According to r2SCAN+rVV10, C13H18N2OS (Cc) has a bulk modulus B of 12 GPa.
At the LDA level, a 2D slab of 1T-titanium ditelluride (3-layer) shows a workfunction of 5.12 eV. Measurements on TiTe2 (1T-CdI2 type, P-3m1) find a work function of 5.5 eV ((001) face, very-low-energy electron diffraction).
At the HSE level, beta-PrZnPO (R-3m) shows a mass density of 5.78 g cm⁻³ and an E_compound − E_competing phases of -89 meV/atom.
At the r²SCAN level, BaFeN₂ (C2/c, monoclinic) shows a net magnetization of 0.00 Bohr magnetons per atom.
According to r2SCAN+rVV10 with HSE06 band edges, R-3m GeSb2Te4(0001) on R-3m MgAl2Se4(0001) has a valence band offset E_v(GeSb₂Te₄) − E_v(MgAl₂Se₄) of 0.75 eV.
At the r²SCAN level, ReZr₂ (P4₂/mnm, tetragonal) shows a Zr 4d PDOS at E_F (states/eV/Zr atom) of 0.82 and a Re 5d PDOS at E_F (states/eV/Re atom) of 0.64.
According to r2SCAN+rVV10, PtS₂(0001) grown on InSe(0001) [P6̄m2] has a work of interfacial separation of 0.24 J m⁻², a shortest film–substrate distance of 3.45 Å and a dipole-induced potential shift at the interface of 0.06 eV.
According to r2SCAN + SOC, PtTi₂V (P4₂/mmc, tetragonal) has a MAE per unit volume of -1.39 MJ/m³ and an E_MCA of -0.52 meV per magnetic atom.
According to r2SCAN+rVV10, Cl₆FrK₅ (C2/m, monoclinic) has an energy above the convex hull of 29 meV/atom, a mass density of 2.67 g cm⁻³ and a heat of formation with spin-orbit effects included of -2.256 eV atom⁻¹.
According to SevenNet-0 (machine-learned potential), AlO₃Si (P3̄1m, trigonal) has a lowest ω_opt(Γ) (< 0 if imaginary) of 241.5 cm-1.
According to r²SCAN, Ga₉HfZr₂ (P4/mmm, tetragonal) (remark: metallic, and in good metals electrons carry most of the heat) has a B/G of 2.90, a longitudinal speed of sound of 4.36 km/s, a v_t of 2.12 km/s, a Debye velocity of 2.38 km/s, a Debye temperature of 276 K and a minimum lattice thermal conductivity κ_min of 0.72 W/m·K.
According to r²SCAN, GdPd2Ga (Pnma) has an electron occupation of the 5d subshell per gadolinium atom of 2.0, an E_F-referenced center of mass of the occupied Gd 5d partial DOS of -2.59 eV, an electron occupation of the 4f subshell per gadolinium atom of 7.1, an E_F-referenced center of mass of the occupied Gd 4f partial DOS of -5.45 eV, an electron occupation of the 4d subshell per palladium atom of 9.3 and an E_F-referenced center of mass of the occupied Pd 4d partial DOS of -3.27 eV.
At the r2SCAN with HSE06's shift level, aluminum silicon barium oxide glass (Si/(Al+Si+Ba) = 0.32, Ba/(Al+Si+Ba) = 0.23) (remark: a learned potential made the glass) shows a calculated Tauc-plot optical bandgap of 6.11 eV and a refractive index at a wavelength of 633 nm of 1.603.
At the r2SCAN+rVV10 level, Rb₄S₄Zr (P4₂/nmc, tetragonal) shows a Zr quadrupolar coupling constant C_Q (absolute value) of 0.045 MHz, a frequency of the uppermost Zr NQR line of 0.014 MHz, a V_zz(S) of 0.97 ×10²¹ V/m², an asymmetry parameter η of the S EFG tensor of 0.08, a S quadrupolar coupling constant C_Q (absolute value) of 1.62 MHz and a frequency of the uppermost S NQR line of 0.811 MHz.
At the r²SCAN level, Ac₃Ce₂N₆U (C2/m, monoclinic) shows a DOS at the Fermi level of 0.30 per eV per atom.
At the r²SCAN level, B₂GaTa₃ (P6₃/mmc, hexagonal) shows a small-sphere absorption in water over the 400–700 nm range of 12 μm²/μm³ and a small-sphere absorption in water over the 700–1350 nm range of 4.7 μm²/μm³.